{"compound": "HfAg3S4", "space_group": "P-43m", "method": "PBEsol", "lowest zone-centre optic mode frequency (negative when imaginary) [1/cm]": 39.14}
{"compound": "wurtzite ZnO", "space_group": "P63mc", "system": "-1% uniaxial strain along [1-100]", "method": "PBEsol", "lowest zone-centre optic mode frequency (negative when imaginary) [1/cm]": 87.04, "orientation-averaged phonon thermal conductivity at 300 K [W m⁻¹ K⁻¹]": 46.57, "κ_ph(300 K) perpendicular to the c axis [W m⁻¹ K⁻¹]": 44.78, "c-axis lattice thermal conductivity at 300 K [W m⁻¹ K⁻¹]": 50.17, "κ_l,avg (300 K, no isotope scattering) [W m⁻¹ K⁻¹]": 51.73, "observed": "unstrained ZnO (P63mc): thermal conductivity 60 W/(m K) (300 K), thermal conductivity 54 W/(m K) (single crystal, along c, 300 K); unstrained ZnO (wurtzite, P63mc): thermal conductivity 60 W/(m K) (in the basal plane)"}
{"compound": "HfIn3N4", "space_group": "Pm-3m, cubic", "method": "MACE-MPA-0 (machine-learned potential)", "lowest zone-centre optic mode frequency (negative when imaginary) [1/cm]": 65.51}
{"compound": "Ti2Ni", "space_group": "I4/mmm, tetragonal", "system": "ε_biax = +2.4% in the (001) plane, all other strains zero", "method": "HSE06", "lowest zone-centre optic mode frequency (negative when imaginary) [1/cm]": 151.5}
{"compound": "Zr3TaC2N2", "space_group": "R-3m, rhombohedral", "system": "-3% (0001) biaxial strain", "method": "PBEsol", "lowest zone-centre optic mode frequency (negative when imaginary) [1/cm]": 119.2}
{"compound": "CdHg2ZnTe4", "space_group": "R3m, rhombohedral", "method": "PBEsol", "lowest zone-centre optic mode frequency (negative when imaginary) [1/cm]": 19.04}
{"compound": "CaPdCu4", "space_group": "F-43m, cubic", "system": "lattice parameters set to CaPdAg4 values", "method": "PET-OMAD-S (machine-learned potential)", "lowest zone-centre optic mode frequency (negative when imaginary) [1/cm]": -48.80}
{"compound": "HgPbSn2S3Se", "space_group": "Pm, monoclinic", "method": "SOGGA", "lowest zone-centre optic mode frequency (negative when imaginary) [1/cm]": 26.73}